At the r2SCAN+rVV10 level, Ga2TeSeS in Cc, #9 shows a hull distance of 37 meV/atom, a cohesive energy of the solid of 3.48 eV per atom, a mass per unit volume of 4.77 g/cm³ and an E_form (SOC) of -0.604 eV per atom.
At the r2SCAN+rVV10 level, Fr3NbTeS3 in R3m shows an electron DOS effective mass of 2.0 m_0, an effective DOS Nc (T = 300 K) of 7.2e+19 cm⁻³, an energy of the next conduction band above the lowest one of 0.00 eV, a hole effective mass of 14 m_0, a mdh* of 16 m_0 and an effective density of states in the valence band at room temperature of 1.6e+21 cm⁻³.
According to PET-OMAD-S (machine-learned potential), Ga3P2As in P3m1, #156 ((0001)-plane biaxial strain: -0.75%) has a total energy per atom referenced to zero strain of 1.241 meV/atom and an average in-plane normal stress (+ tensile, − compressive) of -1.282 GPa.
According to r2SCAN, Mo2TiGe2 in P4/mbm, #127 has a DOS within ~0.2 eV of EF of 0.703 states/eV per atom.
At the LAK level, La5As4Sb in I4/mmm (remark: doubtful: it includes the strain energy of another functional's geometry) shows an enthalpy of formation of -1.66 eV per atom.
According to r2SCAN, Al4GaAu3Y2 in P-4m2, #115 has a bulk modulus K of 107 GPa.
According to r2SCAN+rVV10, glassy Sb10Se69Te21 (remark: a learned potential made the glass; this method failed its lab check; its conductivities tend to be low) has a kAF (T = 600 K) of 0.142 W/(m·K).
At the r2SCAN shifted to the HSE06 gap level, In4Cs2O7 in P-31m, #162 shows a zero-frequency electronic refractive index of 1.96, a high-frequency dielectric constant of 3.85, a refractive index at 589 nm of 2.03, a birefringence in the long-wavelength limit of 0.041, an optical anisotropy Δn (589 nm) of 0.041 and an Abbe coefficient of 19.
At the r2SCAN+SOC level, holes in NbTiSbO6 in P-1, #2 shows a S at carrier concentration 1e+18 cm⁻³ and T = 300 K of 593 uV/K, a S at carrier concentration 1e+19 cm⁻³ and T = 300 K of 395 uV/K, a S at carrier concentration 1e+20 cm⁻³ and T = 300 K of 203 uV/K and a S at carrier concentration 1e+21 cm⁻³ and T = 300 K of 55 uV/K.
At the r2SCAN level, Ir4MnCa2Si3 in P-4m2, #115 shows a N_3d(EF) of Ca in states/(eV·Ca atom) of 0.22, a N_3d(EF) of Mn in states/(eV·Mn atom) of 0.26, a N_5d(EF) of Ir in states/(eV·Ir atom) of 0.26 and a N_3p(EF) of Si in states/(eV·Si atom) of 0.25.
According to r2SCAN, Sc and Ta on each other's sites in TaScLa2O7 in Imma, #74 (charge: 0) has a defect formation energy E_form of a closely spaced antisite pair of -0.12 eV.
According to r2SCAN, harmonic, scheelite-type WCaO4 (remark: without LO-TO splitting) has an ω_max(Γ) of 925 cm⁻¹. As measured, it has a highest zone-centre phonon of 910 cm⁻¹ (spontaneous Raman).
According to r2SCAN, IrRhSrAs2 in I-4m2, #119 has a principal component of the electric field gradient at the strontium site of -2.28 ×10²¹ V/m², a (Vxx − Vyy)/Vzz at the Sr site of 0.00, a size of the Sr NMR quadrupolar coupling CQ of 16.8 MHz, a highest pure quadrupole resonance frequency of strontium of 2.80 MHz and a (Vxx − Vyy)/Vzz at the Rh site of 0.00.
At the r2SCAN with HSE06 band edges level, a missing H atom in PtNa2H6 in Fm-3m, #225 shows a number of unpaired electrons (q = +1) of 0.00, a number of unpaired electrons (q = 0) of 1 and a number of unpaired electrons (q = -1) of 0.00.
According to HSEsol, MnBaF4 in Cmc21, #36 has a volume of 15.5 Å³ per atom. When it is measured, the volume is 16.13 Å³/atom (296 K, diffraction).
At the r2SCAN+rVV10 shifted to the HSE06 gap level, PmRbTe2 in R-3m, #166 (remark: 4f levels left out) shows a computed offset of the absorption onset above the band gap of 0.83 eV, a threshold energy for direct absorption of 10 per micrometer of 2.83 eV, an α_direct at λ = 589 nm of 0.00 per μm and a limiting efficiency of a 0.5-micrometre-thick solar cell based on the direct absorption spectrum of 5.3 %.